We ran r2SCAN+rVV10 on CaZnS2 [Pmn21] and found that its shear modulus is 34 GPa and its Young's modulus is 86 GPa.
We ran GGA-PBEsol on Pt at the Tl position (PtTl) (site 1 of 2) in Br<sub>6</sub>GeHgTl<sub>2</sub> [R3, rhombohedral] (1 in 6) and found that its net spin moment of the cell is 1 μB and its largest spin moment on one atom is 0.443 μB.
When AsCrFMn [P2/m, monoclinic] is calculated with r2SCAN+rVV10, the net moment is 0.08 μB/atom.
We ran r²SCAN on ThZnAsN [R-3m] and found that its mean Bader basin volume (Th) is 20.3 Å³, its mean Bader basin volume (Zn) is 14.4 Å³, its mean Bader basin volume (As) is 26.5 Å³ and its mean Bader basin volume (N) is 15.5 Å³.
When C<sub>15</sub>H<sub>21</sub>N<sub>2</sub>P [P-1, triclinic] is calculated with r2SCAN+rVV10, the volume is 9.2 Å³/atom.
When La2Sb2TeS [P4mm] is calculated with r2SCAN+rVV10, the mean interband ε2 from 800 to 2500 nm is 6.6.
When BaO<sub>8</sub>PdV<sub>2</sub> [P-3, trigonal] is calculated with r²SCAN, the rms displacement along one axis at 0 K (Ba) is 0.042 Å, the rms displacement along one axis at 0 K (Pd) is 0.031 Å, the rms displacement along one axis at 0 K (V) is 0.039 Å and the rms displacement along one axis at 0 K (O) is 0.062 Å.
When Mo<sub>2</sub>OsTa<sub>6</sub> [C2/m, monoclinic] is calculated with r²SCAN, the mean Bader basin volume (Ta) is 16.0 Å³, the mean Bader basin volume (Mo) is 17.2 Å³ and the mean Bader basin volume (Os) is 21.6 Å³.
When Ge<sub>6</sub>Mn<sub>6</sub>Ti [P6/mmm, hexagonal] is calculated with r²SCAN, the interband ε2 (0.5 eV) is 49, the interband ε2 (0.75 eV) is 44, the interband ε2 (1 eV) is 33, the interband ε2 (1.25 eV) is 27, the interband ε2 (1.5 eV) is 23 and the interband ε2 (2 eV) is 27.
When F<sub>8</sub>K<sub>3</sub>NiTl<sub>3</sub> [R-3m, rhombohedral] is calculated with r2SCAN+U, the electron mass (in the ab plane) is 0.86 m_e and the electron mass (along c) is 5.5 m_e.
Experiment gives CsPbBr3 (orange 3D perovskite, Pnma) a bulk modulus of 15 GPa (single crystal, high-pressure single-crystal XRD). We ran r2SCAN+rVV10 on cesium lead bromide [P4/mbm, tetragonal] and found that its gap slope with pressure is -132 meV/GPa, its calculated gap slope with log volume is 2.87 eV, its calculated least direct gap slope with log volume is 2.87 eV and its hydrostatic bulk modulus is 21.8 GPa.
We ran r2SCAN+rVV10 on O<sub>9</sub>Se<sub>3</sub>W [Cc, monoclinic] and found that its volume is 14.3 Å³/atom.
When Al<sub>15</sub>C<sub>8</sub>W [P3m1, trigonal] is calculated with r²SCAN, the net moment is 0.00 μB/atom.
When C2H8Cl2N4NiS2 [Cc] is calculated with r2SCAN+rVV10, the magnetisation is 0.10 T.
When ordered Ba<sub>0.5</sub>Sr<sub>0.5</sub>GaAl [P4mm, tetragonal] is calculated with r²SCAN, the mean interband ε2 from 800 to 2500 nm is 17.
When BaNa<sub>2</sub>O<sub>4</sub>Si [P2<sub>1</sub>3, cubic] is calculated with r²SCAN, the volume is 13.6 Å³/atom.